First-principles data

K2Cu5Te5 (space group Cmcm) | r2SCAN+rVV10 | modulus of rigidity (G) 15 GPa | Young modulus 38 GPa
half-Heusler NdPdBi | HSE06 | number density of carriers of each sign without doping at 300 K 3.2e+16 cm⁻³ | number density of carriers of each sign without doping at 600 K 2.4e+18 cm⁻³ | number density of carriers of each sign without doping at 900 K 1.3e+19 cm⁻³
CaMgB14 (space group Imma), for T = 600 K | r²SCAN | size of cubic forces relative to harmonic forces in per cent for classical thermal motion 17 | percentage contribution of four-phonon processes to the scattering of heat-carrying phonons 8 | 100 × κ_C/(κ_P + κ_C) 8
Lu4Hf3O12 (space group P-1), hafnium self-interstitial | r2SCAN with HSE06 band edges | number of unpaired electrons (q = +4) 0.00 | number of unpaired electrons (q = +3) 1 | number of unpaired electrons (q = +2) 0.00 | number of unpaired electrons (q = +1) 1 | number of unpaired electrons (q = 0) 2 | number of unpaired electrons (q = -1) 1
K2GeVF6 (space group P-1) | r2SCAN+U | [1−1−1]-direction electron mass 0.55 m0 | electron effective mass in a direction tilted 8 degrees from the a axis 2.5 m0 | electron effective mass at 8° from [01−1] 2.5 m0
CaCu2F6 (space group I4/mmm) | r2SCAN shifted to the HSE06 gap | optical absorption edge at 1 μm⁻¹ (direct transitions only) 4.19 eV | calculated optical absorption onset relative to E_g 0.14 eV | optical absorption edge at 10 μm⁻¹ (direct transitions only) 4.62 eV | coefficient of direct absorption for 589 nm light 0.00 per μm | ideal PCE at 0.5 μm absorber thickness (direct transitions only) 0.0 %
A7 antimony, +1.12% shear deformation between [1-100] and [0001] | LDA | lowest zone-centre optic mode frequency (negative when imaginary) 99.36 cm-1
Cs8O3I2 (space group C2/m) | r2SCAN+rVV10 | formation enthalpy -1.4 eV atom⁻¹
Hf2W (space group C2/m) | r²SCAN | average volume per atom 20 A^3/atom
cubic antiperovskite Ca3GeO, (001) in-plane biaxial strain of +3% | HSE06 | calculated band-gap energy 0.3 eV [experiment: Ca3GeO (Imma): optical gap 0.8 eV (from a Tauc plot for a direct gap, at room temperature, by diffuse reflectance, on a pressed powder)]
SrAuSn2 (space group Cmcm) | r²SCAN (remark: has imaginary modes) | most negative phonon frequency -29 cm-1 | largest phonon frequency in the Brillouin zone 191 cm-1
BaHf(BO3)2 (0001) (space group R-3) | r²SCAN (remark: may be polar) | surface energy per unit area 1.9 J m⁻²